DFT results

* Ag2BaSnSe4 (010) [I222]/SrF2 (111) [Fm-3m] junction: r²SCAN+rVV10 with HSE06 band edges valence offset (film less substrate) 5.07 eV, conduction offset (film less substrate) -3.13 eV
* Ni2GaO4 (I41/amd), Ge_Ga, 1 in 4: r²SCAN+rVV10 density of states within about 0.4 eV of the Fermi level 0.363 states/eV per atom, spin polarisation near the Fermi level 88.05 %, net spin moment of the cell 13 μB, largest spin moment on one atom 1.444 μB
* amorphous As19Si18Sb5Se58: r²SCAN+rVV10 (remark: a learned potential made the glass) harmonic heat capacity (500 K) 0.339 J/(g K), harmonic heat capacity (600 K) 0.342 J/(g K)
* YGe (Pnma): DFT-r2SCAN field gradient Vzz (Y) -1.76 ×10²¹ V/m², field gradient's asymmetry (Y) 0.96, field gradient Vzz (Ge) -10.0 ×10²¹ V/m², field gradient's asymmetry (Ge) 0.14, quadrupole coupling size (Ge) 47.5 MHz, highest NQR line (Ge) 7.90 MHz
* TaNb2Ni2Al7 (Cm), +3% uniaxial strain along [010], other dimensions held: DFT-r2SCAN mean distance to the nearest neighbour 2.653 Å, shortest distance from Al to its first shell of neighbours 2.604 Å, longest distance from Al to its first shell of neighbours 3.051 Å
* Sr2CdAs2 (Cmc21): r²SCAN+rVV10 distance to the next valence band 0.09 eV
* Mo2C (P-31m): DFT-r2SCAN vibrational free energy (50 K) 60 meV/atom, vibrational free energy (100 K) 58 meV/atom, vibrational free energy (200 K) 47 meV/atom, vibrational free energy (298 K) 28 meV/atom, vibrational free energy (600 K) -69 meV/atom, vibrational free energy (1000 K) -253 meV/atom
* Mg3Pd6Al (P21/m): DFT-r2SCAN calculated band gap 0.0 eV
* (110)-oriented chalcopyrite-ordered Ga2SbAs surface, Ga-terminated, with SbAs beneath: r²SCAN+rVV10 outer atoms move out from slab middle (Ga) -0.52 Å
* Cs2NaYSb2 (Ibam): r²SCAN+rVV10 nearest neighbours (Y–Sb) 3.03 Å, nearest neighbours (Na–Sb) 3.24 Å, nearest neighbours (Cs–Sb) 3.91 Å
* (001)-oriented Mn2Au surface (I4/mmm), terminated by half a plane of Au, with Mn beneath: DFT-r2SCAN surface energy 1.9 J/m2
* LaGaO2S (P4mm): DFT-r2SCAN calculated band gap 1.8 eV
* Sn2SeTe (Pmn21), +2.4% uniaxial strain along [100], other dimensions held: GW (G₀W₀@HSE06) calculated smallest direct gap 1.166 eV
* VF2 (P42/mnm): r²SCAN+U formation energy -3.0 eV/atom
* osbornite (TiN), +1% biaxial strain in the (001) plane: DFT-PBEsol volume 9 Å³/atom [experiment: unstrained TiN (Fm-3m): volume = 9.51 Å³/atom (diffraction)]
* InGaMo2O8 (P-3m1): TM electron effective mass 2.27 m_e
* ZnTe (F-43m), V_Zn–V_Zn complex: DFT-HSE06 (remark: v_Zn–v_Zn can rearrange into a lower defect) net spin moment (charge -2) 0 μB, net spin moment (charge -3) 1 μB, net spin moment (charge -4) 0 μB
* WMoS2Se2 (C2/m), sheet, 3 layers: rVV10 cleavage energy 0.5 J/m2
* SbSiTe3 (R-3), at 300 K: r²SCAN+rVV10 lattice thermal conductivity 2.0 W/(m K), isotopically pure lattice thermal conductivity 2.0 W/(m K), lattice thermal conductivity in 100 nm grains 1.4 W/(m K), lattice thermal diffusivity 1.7 mm²/s, isochoric heat capacity 1.21 MJ/(m³ K), heat capacity weighted anharmonic linewidth percent of frequency 1.6 [experiment: thermal conductivity = 1 W/(m K) (polycrystal, 310 K, less the electrons' part)]
* Sc2CO (P63mc): DFT-r2SCAN calculated band gap 1.6 eV
* WFe4Zn (F-43m): DFT-r2SCAN magnetisation 1.21 T, spin polarisation at Fermi level 28 %
* RbLiInI3 (P21/m): r²SCAN+rVV10 energy above hull 50 meV/atom, cohesive energy 2.73 eV/atom, density 3.76 g/cm³, formation energy with spin-orbit coupling -1.141 eV/atom
* SmCoSi2 (Cmcm): DFT-r2SCAN plasma frequency 4.47 eV, rms Fermi velocity 5.30 ×10⁵ m/s, resistivity times mean free path 13.4 ×10⁻¹⁶ Ω m², lowest plasma frequency 2.64 eV, highest plasma frequency 5.50 eV, resistivity times mean free path along best axis 9.07 ×10⁻¹⁶ Ω m²
* (001)-oriented LiInSi2O6 surface (C2/c), 10.1 Å film: DFT (LDA) surface electron affinity 4.7 eV